Q: What does HSE06 give for CdZn3Se2Te2 (space group Pm)?
A: The volume per atom is 27.5 A^3/atom.

Task: estimate the r2SCAN result for Ba3Zn2In2 (space group C2/m).
Answer: volume per atom 35.3 A^3/atom

Q: What does vdW-DF-cx give for Al2LaSi2 (space group P-3m1)?
A: The volume per atom is 21.4 A^3/atom.

Q: What does r2SCAN give for InZnHf (space group P6_3/mmc)?
A: The volume per atom is 19.0 A^3/atom.

Task: estimate the r2SCAN result for Ga12FeSc4 (space group Im-3m).
Answer: volume per atom 16.7 A^3/atom

Q: What does r2SCAN+D3(BJ) give for Te4As3PCl4 (space group P3m1)?
A: The volume per atom is 26.3 A^3/atom.

Q: What does r2SCAN give for ReIn6O12 (space group R-3)?
A: The volume per atom is 12.3 A^3/atom.

Task: estimate the r2SCAN result for K2NiF4-type Ca2SiO4.
Answer: volume per atom 10.6 A^3/atom
Measurements on Ca2SiO4 (P21/c) find a volume of 14.02 Å³/atom (298 K, diffraction).

Q: What does r2SCAN+rVV10 give for VTiS4 (space group C2/m)?
A: The volume per atom is 18.4 A^3/atom.

Q: What does vdW-DF3-opt2 give for CsAuCd2 (space group R3m)?
A: The volume per atom is 33.4 A^3/atom.

Task: estimate the r2SCAN+rVV10 result for alpha-Rb2Te (space group Pnma).
Answer: volume per atom 45.0 A^3/atom

Task: estimate the rVV10 result for C20H24N4O10 (space group P-1) (at 1.5 GPa) (remark: doubtful: the cell isn't fully relaxed).
Answer: volume per atom 8.5 A^3/atom
In experiments on C20H24N4O10 (P-1) at ambient pressure, the volume is 9.40 Å³/atom (90 K, diffraction).

Q: What does r2SCAN+SOC give for Ti3Zn2Ga (space group P-3m1)?
A: The volume per atom is 15.3 A^3/atom.

Q: What does r2SCAN+U give for Mn2BaF6 (space group P-31m)?
A: The volume per atom is 16.7 A^3/atom.

Q: What does PET-OMat-S (machine-learned potential) give for La2Cu2GeZn (space group P-6m2)?
A: The volume per atom is 22.2 A^3/atom.

Task: estimate the rVV10 result for Ti2I5Br (space group Cm).
Answer: volume per atom 34.1 A^3/atom

Task: estimate the PBEsol result for MoTa7 (space group P4/mmm).
Answer: volume per atom 17.3 A^3/atom

Q: What does PET-OMat-S (machine-learned potential) give for AlB2N3 (space group Cmc2_1) (+1% (001) biaxial strain)?
A: The volume per atom is 7.4 A^3/atom.

Task: estimate the LDA result for Zr2Si (space group I4/mcm).
Answer: volume per atom 18.4 A^3/atom
As measured, it has a volume of 19.39 Å³/atom (diffraction).

Task: estimate the vdW-DF2 result for L12 SnPd3.
Answer: volume per atom 18.3 A^3/atom
Measurements on SnPd3 (Pm-3m) find a volume of 15.71 Å³/atom (diffraction).

Q: What does PBEsol give for Mg5RhZn (space group P4/mmm)?
A: The volume per atom is 19.4 A^3/atom.

Task: estimate the HSE06 result for Ti2VPd (space group P42/mmc).
Answer: volume per atom 15.0 A^3/atom

Q: What does MACE-MPA-0 (machine-learned potential) give for V2La2SrBaO8 (space group Amm2)?
A: The volume per atom is 14.4 A^3/atom.

Task: estimate the r2SCAN result for Zr3DyN2 (space group R-3m) (spin polarization neglected).
Answer: volume per atom 17.0 A^3/atom

Q: What does PET-OMAD-S (machine-learned potential) give for Zn3Cd2Se3Te2 (space group R3m) (pressure: 0.5 GPa)?
A: The volume per atom is 26.6 A^3/atom.

Q: What does r2SCAN give for a substitutionally disordered alloy of (InxLu1−x)2O3 (x = 0.25) (space group Ia-3)?
A: The volume per atom is 13.7 A^3/atom.

Q: What does r2SCAN give for ScB3N4 (space group P-43m) (P-42m order)?
A: The volume per atom is 7.8 A^3/atom.

Task: estimate the r2SCAN result for In16Ni3La4 (space group P4/mmm).
Answer: volume per atom 24.0 A^3/atom

Q: What does r2SCAN give for AlNb2Ti6 (space group C2/m)?
A: The volume per atom is 17.2 A^3/atom.

Q: What does r2SCAN+rVV10 give for Ru2HfSe6 (space group Pnnm)?
A: The volume per atom is 20.2 A^3/atom.

Q: What does r2SCAN give for LiB (space group Fd-3m)?
A: The volume per atom is 7.0 A^3/atom.

Task: estimate the r2SCAN+U result for Np3ScK4O12 (space group C2/m).
Answer: volume per atom 14.9 A^3/atom